At the DFT-HSE06 level, As replacing P (As_P) in H3Sn2PCO3Cl2 (P-1, No. 2) (1 in 4) shows a theoretical width of the largest electronic gap close to EF of 4.262 eV and a theoretical energy gap between occupied and unoccupied states of 4.262 eV.

According to DFT-HSE06, a neutral S vacancy (V_S) (5-fold site) in Sn2Ge3S2Se3 (Cm, No. 8) (50-atom cell) has a theoretical width of the largest electronic gap close to EF of 0.232 eV and a theoretical energy gap between occupied and unoccupied states of 0.232 eV.

According to DSH, post-perovskite MgGeO3 (Cmcm) has a theoretical width of the largest electronic gap close to EF of 6.035 eV and a theoretical energy gap between occupied and unoccupied states of 6.035 eV. As measured, MgGeO3 (Pbca) has an optical gap of 5.68 eV (polycrystal, 295 K, diffuse reflectance).

According to DFT-HSE06, Se replacing Sn (Se_Sn) in rutile SnO2 (1 in 8) has a theoretical width of the largest electronic gap close to EF of 2.775 eV and a theoretical energy gap between occupied and unoccupied states of 2.775 eV. Measurements on undoped SnO2 (rutile, P42/mnm) find a band gap of 3.5 eV.

According to DFT-HSE06, a neutral Sb-on-As antisite defect (Sb_As) (site 4 of 5) in Al8PAs5Sb2 (Pm, No. 6) (48-atom cell) has a theoretical width of the largest electronic gap close to EF of 1.429 eV and a theoretical energy gap between occupied and unoccupied states of 1.429 eV.

According to HISS, S replacing Cl (S_Cl) in CaYO2Cl (C2/m, No. 12) (1 in 6) has a theoretical width of the largest electronic gap close to EF of 3.491 eV, a theoretical energy gap between occupied and unoccupied states of 2.532 eV, a total spin moment per cell of 1 μ_B and a max. atomic spin moment ms of 0.756 μ_B.

According to DFT (LDA), Ta replacing In (Ta_In) in CdIn2O4 (I4_1/amd, No. 141) (1 in 8) has a theoretical width of the largest electronic gap close to EF of 0.868 eV and a theoretical energy gap between occupied and unoccupied states of 0.000 eV.

At the DFT-HSE06 level, In substituting for Mg in Li2Mg2BiAs (P-4m2) (1 in 8) shows a theoretical width of the largest electronic gap close to EF of 0.269 eV and a theoretical energy gap between occupied and unoccupied states of 0.000 eV.

According to DFT-HSE06, MgCdZn4O6 (P3, No. 143) has a theoretical width of the largest electronic gap close to EF of 2.576 eV and a theoretical energy gap between occupied and unoccupied states of 2.576 eV.

At the DFT-HSE06 level, CsB2TaO6 (Pmn2_1, No. 31) shows a theoretical width of the largest electronic gap close to EF of 4.961 eV and a theoretical energy gap between occupied and unoccupied states of 4.961 eV.

At the HISS level, Ba2In2O5 (C2/m, No. 12) shows a theoretical width of the largest electronic gap close to EF of 4.106 eV and a theoretical energy gap between occupied and unoccupied states of 4.106 eV. Experimentally, Ba2In2O5 (Ima2) has an optical gap of 2.94 eV (at an unstated temperature, by diffuse reflectance spectroscopy, on a polycrystal).

According to DFT (LDA), BiN9 (P-1, No. 2) has a theoretical width of the largest electronic gap close to EF of 2.186 eV and a theoretical energy gap between occupied and unoccupied states of 2.186 eV.

At the DFT-HSE06 level, Br replacing Se (Br_Se) (site 2 of 3) in Zn6S2Se3Te (Cm, No. 8) (1 in 9) shows a theoretical width of the largest electronic gap close to EF of 1.990 eV and a theoretical energy gap between occupied and unoccupied states of 0.000 eV.

According to DFT-HSE06, Si substituting for Mg in wolframite-type MgMoO4 (P2/c) (12.5% Si) has a theoretical width of the largest electronic gap close to EF of 2.054 eV, a theoretical energy gap between occupied and unoccupied states of 1.527 eV, a total spin moment per cell of 2 μ_B and a max. atomic spin moment ms of 0.512 μ_B. Experimentally, undoped MgMoO4 (C2/m) has a band gap of 4.97 eV (single crystal, optical absorption edge).

At the DD-r2SCANH level, FrAuSe (Cmcm, No. 63) shows a theoretical width of the largest electronic gap close to EF of 3.197 eV and a theoretical energy gap between occupied and unoccupied states of 3.197 eV.

At the DFT-r2SCAN level, Y2SSe2 (Cmcm, No. 63) shows a theoretical width of the largest electronic gap close to EF of 0.911 eV and a theoretical energy gap between occupied and unoccupied states of 0.911 eV.

According to DFT-HSE06, Ta replacing Sr (Ta_Sr) in Sr2SnO4 (Cmce, No. 64) (1 in 8) has a theoretical width of the largest electronic gap close to EF of 2.214 eV and a theoretical energy gap between occupied and unoccupied states of 0.000 eV. In the lab, undoped Sr2SnO4 (Cmce) shows an optical gap of 4.6 eV (roughly, at an unstated temperature, by optical absorption).

At the DFT-HSE06 level, a neutral O vacancy (V_O) in RaCoO6At (P312, No. 149) (27-atom cell) (remark: doubtful) shows a theoretical width of the largest electronic gap close to EF of 1.516 eV.

According to HSE12s, Pb replacing In (Pb_In) (site 2 of 3) in In3Al4As5Sb2 (Cm, No. 8) (1 in 9) has a theoretical width of the largest electronic gap close to EF of 0.381 eV and a theoretical energy gap between occupied and unoccupied states of 0.000 eV.

According to DFT-HSE06, Br replacing Te (Br_Te) (next to 3 Ba, 2 Ca and 1 Sr) in Ba2SrCaTe4 (P2/m, No. 10) (1 in 16) has a theoretical width of the largest electronic gap close to EF of 2.250 eV and a theoretical energy gap between occupied and unoccupied states of 0.000 eV.

At the AM05 level, Se replacing Br (Se_Br) in Ba2HFBr2 (P-4m2, No. 115) (1 in 8) shows a theoretical width of the largest electronic gap close to EF of 3.474 eV and a theoretical energy gap between occupied and unoccupied states of 0.000 eV.

According to DFT-HSE06, a neutral Hf-on-Sn antisite in HfSnSi2O8 (Cmmm) (48-atom cell) has a theoretical width of the largest electronic gap close to EF of 4.322 eV and a theoretical energy gap between occupied and unoccupied states of 4.322 eV.

At the DFT-HSE06 level, BaLaNO (Pca21) shows a theoretical width of the largest electronic gap close to EF of 2.028 eV and a theoretical energy gap between occupied and unoccupied states of 2.028 eV.

At the DD-PBE0 level, MgZn6O7 (R3m, No. 160) shows a theoretical width of the largest electronic gap close to EF of 3.202 eV and a theoretical energy gap between occupied and unoccupied states of 3.202 eV.

At the DFT-HSE06 level, ZnSnSiO5 (Amm2) shows a theoretical width of the largest electronic gap close to EF of 3.284 eV and a theoretical energy gap between occupied and unoccupied states of 3.284 eV.

According to DFT-r2SCAN, 1T-HfSe2 (P-3m1) has a theoretical width of the largest electronic gap close to EF of 0.809 eV and a theoretical energy gap between occupied and unoccupied states of 0.809 eV. In experiments on it, the band gap is 1.13 eV.

According to DFT-PBEsol, a neutral Te interstitial in BaSn2Te3 (Pmc21) (24-atom cell) has a theoretical width of the largest electronic gap close to EF of 0.318 eV and a theoretical energy gap between occupied and unoccupied states of 0.318 eV.

At the DFT-HSE06 level, CdHgZn2Se4 (Pmm2) shows a theoretical width of the largest electronic gap close to EF of 1.313 eV and a theoretical energy gap between occupied and unoccupied states of 1.313 eV.

According to DFT-HSE06, Ta2RuNiSn2 (I-42d) has a theoretical width of the largest electronic gap close to EF of 0.641 eV and a theoretical energy gap between occupied and unoccupied states of 0.641 eV.

According to DFT-HSE06, BaSr3O4 (Pm-3m, No. 221) has a theoretical width of the largest electronic gap close to EF of 3.929 eV and a theoretical energy gap between occupied and unoccupied states of 3.929 eV.

At the DFT-HSE06 level, Pd substituting for Ta in M-YTaO4 (C2/c) (1 in 4) shows a theoretical width of the largest electronic gap close to EF of 1.655 eV, a theoretical energy gap between occupied and unoccupied states of 1.163 eV, a total spin moment per cell of 1 μ_B and a max. atomic spin moment ms of 0.298 μ_B. Experiment gives undoped YTaO4 (C2/c) a band gap of 5.0 eV (transmittance).

At the DFT-HSE06 level, a neutral P vacancy (V_P) (site 4 of 4) in In2GaP3 (P-4m2, No. 115) (24-atom cell) shows a theoretical width of the largest electronic gap close to EF of 0.934 eV and a theoretical energy gap between occupied and unoccupied states of 0.000 eV.